Computed values

* Rb2MgGeCl6 (Amm2): r2SCAN+rVV10 cell volume per atom 26.7 Å3/atom
* (BrF5)(ClF5) (Cm): r2SCAN+rVV10 cell volume per atom 13.8 Å3/atom
* ZnCu (Pmma): PBEsol cell volume per atom 12.3 Å3/atom; vs measured: ZnCu (Pm-3m): volume = 12.77 Å³/atom (diffraction)
* marcasite-type FeSe2 (Pnnm): WC cell volume per atom 16.0 Å3/atom; vs measured: volume = 16.58 Å³/atom (diffraction)
* hcp Pb: EAM (force field) cell volume per atom 30.4 Å3/atom; vs measured: volume = 29.31 Å³/atom (diffraction)
* AlNbCN (P3m1): AM05 cell volume per atom 12.4 Å3/atom
* TiBO3 (C2/c): r2SCAN+U+rVV10 cell volume per atom 9.4 Å3/atom; vs measured: TiBO3 (R-3c): volume = 9.42 Å³/atom (diffraction)
* AsPH4Cl2 (Cm): r2SCAN+D4 cell volume per atom 18.2 Å3/atom
* AgHg2AsBr2 (I-42d): r2SCAN cell volume per atom 30.9 Å3/atom
* Ta2CSi (Pmm2): PBE cell volume per atom 14.6 Å3/atom
* AlB2P2As (I-4m2), +0.5% [001] uniaxial strain: r2SCAN+D4 cell volume per atom 15.0 Å3/atom
* hcp Mg (P6_3/mmc): MEAM (force field) cell volume per atom 23.2 Å3/atom; vs measured: volume = 23.79 Å³/atom (diffraction)
* CaAl2O4 (Cmcm): r2SCAN cell volume per atom 9.5 Å3/atom; vs measured: CaAl2O4 (P21/c): volume = 12.73 Å³/atom (diffraction)
* RhTaO4 (P-42_1m): r2SCAN+rVV10 cell volume per atom 11.1 Å3/atom
* LiTe2 (P-3m1): r2SCAN+rVV10 cell volume per atom 25.6 Å3/atom
* IOF3 (P212121): r2SCAN+rVV10 cell volume per atom 14.8 Å3/atom
* NH3F (R-3m): optB86b-vdW cell volume per atom 8.1 Å3/atom
* Mg2Zr2C (P-3m1): r2SCAN cell volume per atom 19.9 Å3/atom
* Li2MgH4 (I4/mmm): r2SCAN cell volume per atom 9.5 Å3/atom
* ordered W0.25Mo0.75 (P2/m): SevenNet-l3i5 (machine-learned potential) cell volume per atom 16.0 Å3/atom
* zinc-blende ZnO: PBE+D3 cell volume per atom 12.1 Å3/atom; vs measured: ZnO (P63mc): volume = 11.90 Å³/atom (293 K, diffraction)
* BiCuHgS3 (Pc): r2SCAN+rVV10 cell volume per atom 22.2 Å3/atom
* Li8ThO6 (R-3): r2SCAN cell volume per atom 10.2 Å3/atom
* YCd (Pm-3m): PET-OMAD-S (machine-learned potential) cell volume per atom 25.1 Å3/atom; vs measured: volume = 25.72 Å³/atom (diffraction)
* HfNbC2 (P4/mmm): PET-OMat-S (machine-learned potential) cell volume per atom 11.9 Å3/atom
* L12 ScPt3 (Pm-3m), +4.5% [001] uniaxial strain: r2SCAN cell volume per atom 16.0 Å3/atom; vs measured: unstrained ScPt3 (Pm-3m): volume = 15.50 Å³/atom (diffraction)
* KCrSe2 (R-3m): r2SCAN cell volume per atom 23.5 Å3/atom
* Ta3VC2 (P3m1): RPBE cell volume per atom 13.5 Å3/atom
* KCl·H2O (Pmma): r2SCAN+rVV10 cell volume per atom 18.1 Å3/atom
* ScGa3N4 (P3m1): r2SCAN cell volume per atom 11.6 Å3/atom
* hexagonal InGaO3 (P6_3/mmc), at 9 GPa: PET-MAD-S 1.6+D3(BJ) (machine-learned potential) cell volume per atom 10.9 Å3/atom; vs measured: InGaO3 (P63/mmc) at ambient pressure: volume = 11.42 Å³/atom (diffraction)
* Ba2Mg2SeS3 (Cm): r2SCAN+rVV10 cell volume per atom 26.7 Å3/atom